DFT results

[PET-OMAD-S (machine-learned potential)] tetragonal titanium orthosilicate (TiSiO4) (I4_1/amd): average linear CTE at 300 K = 4.058 ppm/K, Grüneisen coefficient at a temperature of 300 K = 0.962, C_p at 300 K = 100.62 J/(mol K), absolute entropy at 298.15 K = 83.10 J/(mol K)
[PBEsol+DMFT] trigonal Nb2CuCS2 (P3m1), at 10 gigapascals: coefficient of the T-linear term in the electronic heat capacity = 3.966 mJ/(mol K²)
[r2SCAN+rVV10] rhombohedral ZnSn3Sb4 (zinc tin antimonide) (R3m): formation energy relative to the convex hull = 102 meV atom⁻¹, cohesive energy (E_coh) = 2.85 eV atom⁻¹, electronic density of states at the Fermi level N(E_F) = 0.17 per eV per atom, unenhanced Sommerfeld coefficient γ = 3.20 mJ/(mol K²), ρ = 5.34 g/cm^3, formation enthalpy with spin-orbit coupling = 0.055 eV atom⁻¹
[DFT-r2SCAN] non-crystalline Mo–B (60 at.% Mo and 40 at.% B) (remark: a learned potential made the glass): density of states N(E_F) = 0.48 per eV per atom, bare Sommerfeld coefficient = 1.3 ×10⁻⁴ k_B/K per atom
[DFT-r2SCAN] orthorhombic Ca-Pd-Ga compound Ca4PdGa3 (Pmm2): formation energy relative to the convex hull = 26 meV atom⁻¹, cohesive energy (E_coh) = 3.20 eV atom⁻¹, electronic density of states at the Fermi level N(E_F) = 0.51 per eV per atom, unenhanced Sommerfeld coefficient γ = 9.60 mJ/(mol K²), ρ = 3.86 g/cm^3
[DFT-r2SCAN] rhombohedral AuOF (R-3): molar heat capacity at constant volume at 50 K = 17.7 J/(mol K), molar heat capacity at constant volume at 100 K = 31.8 J/(mol K), molar heat capacity at constant volume at 200 K = 48.3 J/(mol K), molar heat capacity at constant volume at 298 K = 58.5 J/(mol K), molar heat capacity at constant volume at 600 K = 69.6 J/(mol K), molar heat capacity at constant volume at 1000 K = 72.9 J/(mol K)
[DFT-r2SCAN] monoclinic Sm2RuGe2 (samarium ruthenium germanide) (C2/m): electronic density of states at the Fermi level N(E_F) = 0.56 per eV per atom, unenhanced Sommerfeld coefficient γ = 6.65 mJ/(mol K²), ρ = 8.40 g/cm^3, net non-4f magnetic moment = 0.29 μB per formula unit
[DFT-r2SCAN] orthorhombic Sr-Rh-Ir compound Sr2Rh2Ir (Immm): formation energy relative to the convex hull = 37 meV atom⁻¹, cohesive energy (E_coh) = 4.59 eV atom⁻¹, electronic density of states at the Fermi level N(E_F) = 0.55 per eV per atom, unenhanced Sommerfeld coefficient γ = 6.45 mJ/(mol K²), ρ = 8.50 g/cm^3, formation enthalpy with spin-orbit coupling = -0.270 eV atom⁻¹
[DFT-r2SCAN] orthorhombic Hf-Ir-Ga compound Hf2Ir5Ga (Pbam): formation energy relative to the convex hull = 0.0 meV atom⁻¹, cohesive energy (E_coh) = 7.30 eV atom⁻¹, electronic density of states at the Fermi level N(E_F) = 0.47 per eV per atom, unenhanced Sommerfeld coefficient γ = 8.80 mJ/(mol K²), ρ = 18.71 g/cm^3, formation enthalpy with spin-orbit coupling = -0.887 eV atom⁻¹
[DFT-r2SCAN] B2 VRu (Pm-3m): volume V at T = 300 K = 13.56 Å^3/atom, crystal density (300 K) = 9.31 g/cm^3, static bulk modulus B_0 = 249 GPa, K(T = 0 K) = 246 GPa, K(T = 300 K) = 241 GPa, isobaric heat capacity at 300 K = 48.8 J/(mol K) [lab value: volume = 13.50 Å³/atom (diffraction)]
[DFT-r2SCAN] orthorhombic Nb2NiB2 (niobium nickel boride) (Cmmm): formation energy relative to the convex hull = 77 meV atom⁻¹, cohesive energy (E_coh) = 6.62 eV atom⁻¹, electronic density of states at the Fermi level N(E_F) = 0.49 per eV per atom, unenhanced Sommerfeld coefficient γ = 5.70 mJ/(mol K²), ρ = 7.84 g/cm^3
[r2SCAN+rVV10] non-crystalline Si0.61P0.25Al0.14O2.055 (remark: a learned potential made the glass; the cells have voids): phonon entropy at 300 K = 1.72 k_B per atom, zero-point energy (ZPE) = 104 meV atom⁻¹
[DFT-r2SCAN] In12Sn3Sb (P4/mmm): cohesive energy (E_coh) = 2.51 eV atom⁻¹, electronic density of states at the Fermi level N(E_F) = 0.45 per eV per atom, unenhanced Sommerfeld coefficient γ = 17.0 mJ/(mol K²), ρ = 7.16 g/cm^3, formation enthalpy with spin-orbit coupling = 0.057 eV atom⁻¹
[r2SCAN+rVV10] trigonal Ca3TeSe2 (P-3m1): molar heat capacity at constant volume at 50 K = 49.8 J/(mol K), molar heat capacity at constant volume at 100 K = 104.4 J/(mol K), molar heat capacity at constant volume at 200 K = 135.6 J/(mol K), molar heat capacity at constant volume at 298 K = 142.8 J/(mol K), molar heat capacity at constant volume at 600 K = 148.2 J/(mol K), molar heat capacity at constant volume at 1000 K = 148.8 J/(mol K)
[DFT-r2SCAN] orthorhombic Ba-Ag-Tl compound Ba3AgTl2 (Cmmm): formation energy relative to the convex hull = 13 meV atom⁻¹, cohesive energy (E_coh) = 2.62 eV atom⁻¹, electronic density of states at the Fermi level N(E_F) = 0.50 per eV per atom, unenhanced Sommerfeld coefficient γ = 7.08 mJ/(mol K²), ρ = 6.97 g/cm^3, formation enthalpy with spin-orbit coupling = -0.463 eV atom⁻¹
[PBEsol+DMFT] PtCo2Pd (P4mm), on the lattice of FeCo2Pd: coefficient of the T-linear term in the electronic heat capacity = 57.52 mJ/(mol K²)